HSE06 gives Cs4UO5 (I4/m) a calculated band gap of 3.18 eV.
PBE gives LiMn2F6 (P21/c) a largest atomic moment of 3.71 μB, a magnetisation of 0.97 T, a size of the spin polarisation at Fermi level of 100 % and a lead of parallel spins over the best other order of 0.2 meV per magnetic atom.
r2SCAN+D4 predicts that BN2S2OF7 (P21/m) has a density of 2.45 g/cm³ and an energy above competing phases of 256 meV/atom.
r2SCAN+rVV10 gives K2AuRhCl6 (Fm-3m) a magnetic moment of 0.00 μB/atom.
PBE gives MnRhSi (Pnma) a volume of 13.8 Å³/atom.
LDA gives KZnBi (P-6m2) a volume of 31.4 Å³/atom.
r2SCAN+rVV10 gives LiScSe2 (Cmme) a density of 4.31 g/cm³, an energy above competing phases of 34 meV/atom and a cohesive energy of 4.61 eV/atom.
r²SCAN gives Na5SiP3 (C2/m) a formation energy of -0.52 eV/atom.
PBEsol predicts that 2H-CuYO2 (P63/mmc) has a density of 5.082 g/cm³, a mean distance to the nearest neighbour of 1.921 Å, a lattice constant a of 3.512 Å, a lattice constant c of 11.29 Å and a mean distance from the Y site to its 6 nearest neighbours of 2.268 Å. Experiment gives CuYO2 (P63/mmc) a = 3.522, c = 11.42 Å (powder).
r²SCAN gives NaYTe2 (R-3m) a change of the mean refractive index with pressure of 29.22 10⁻³ per GPa, a largest stress-optic coefficient of 9.57 per TPa, a largest acousto-optic figure of merit for longitudinal sound of 41.02 10⁻¹⁵ s³/kg and a largest Brillouin figure n⁷p²/ρv of 795.1 10⁻⁹ m² s/kg.
r²SCAN predicts that GdMnB2 (Pnma) has a largest atomic moment of 7.14 μB, a magnetisation of 1.14 T, a size of the spin polarisation at Fermi level of 68 % and a lead of parallel spins over the best other order of -145 meV per magnetic atom.
r2SCAN+D4 predicts that Al2CF2 (P-3m1) has an energy above competing phases of 284 meV/atom.
r²SCAN predicts that FeCoAs2 (P21/m) has a density of 8.15 g/cm³, an energy above competing phases of 100 meV/atom, a cohesive energy of 3.92 eV/atom and a states at Fermi level of 0.40 per eV per atom.
r²SCAN predicts that YZnGa (P63mc) has a density of 6.21 g/cm³, an energy above competing phases of -44 meV/atom, a cohesive energy of 3.49 eV/atom and a states at Fermi level of 0.12 per eV per atom.
r²SCAN gives NaUO3 (Im-3) a density of 7.15 g/cm³, an energy above competing phases of 10 meV/atom and a cohesive energy of 6.14 eV/atom. As measured, NaUO3 (orthorhombic CaTiO3 type, Pnma) has a density of 7.2 g/cm³ (X-ray density, X-ray powder diffraction).
r²SCAN predicts that RuZnH2 (R-3m) has a calculated band gap of 0.00 eV.
r2SCAN+rVV10 gives KNa2Ni2N2 (P4/mbm) a density of 3.21 g/cm³, an energy above competing phases of -22 meV/atom, a cohesive energy of 3.43 eV/atom and a states at Fermi level of 0.27 per eV per atom.
r2SCAN+U predicts that MnO (I4cm) has a largest atomic moment of 3.95 μB, a magnetisation of 0.00 T and a lead of parallel spins over the best other order of -119.3 meV per magnetic atom. Measurements on MnO (Fm-3m) find an ordered moment of 4.79 μB (for Mn).
r²SCAN predicts that SrOsO2N (P2/m) has a volume of 12.2 Å³/atom.
HSE06@PBE predicts that WSeTe (R3m) has a calculated band gap of 1.12 eV.
PBE predicts that CsCdI3 (P63/mmc) has a formation energy of -0.99 eV/atom.
r2SCAN+D4 predicts that LuPtI (R-3m) has a formation energy of -1.21 eV/atom.
HSE06 gives Ca2CdP2 (Cmc21) a calculated least direct gap of 2.04 eV, a density of 3.54 g/cm³ and an energy above competing phases of -46 meV/atom. When it is measured, the optical gap is 1.98 eV (at an unstated temperature, by optical measurements).
a learned potential, on a structure that the potential relaxed and DFT didn't predicts that KTi2VO6 (P63/mcm) has a volume by a learned potential, on a structure that it relaxed and DFT didn't of 14.53 Å³ per atom, a formation energy by a learned potential, on a structure that it relaxed and DFT didn't of -2.888 eV per atom and an energy above rivals by a learned potential, on a structure that it relaxed and DFT didn't of 64 meV per atom.
r²SCAN gives MnCoAs (Pnma) a density of 7.85 g/cm³ and a cohesive energy of 3.89 eV/atom.
revPBE gives delta′-NbN (P63/mmc) (12 GPa) a density of states within about 0.2 eV of the Fermi level of 0.199 states/eV per atom and a mean Fermi velocity of 4.626 10⁵ m/s.
r2SCAN+U gives RbCrF3 (P3121) a calculated band gap of 1.43 eV.
r2SCAN+rVV10 gives ordered TlCdI0.5Cl2.5 (Imm2) a formation energy of -1.22 eV/atom.
HSE06 gives CsBa2Br4Cl (I4/mcm) a calculated least direct gap of 5.57 eV.
r²SCAN gives CaGa2O4 (P21/c) a magnetic moment of 0.00 μB/atom.
r²SCAN gives Ca7Bi2O10 (P2) (NSP calculation) a density of 4.99 g/cm³ and a cohesive energy of 5.16 eV/atom.
r²SCAN predicts that Th2GeO2 (I4/mmm) has a volume of 19.3 Å³/atom.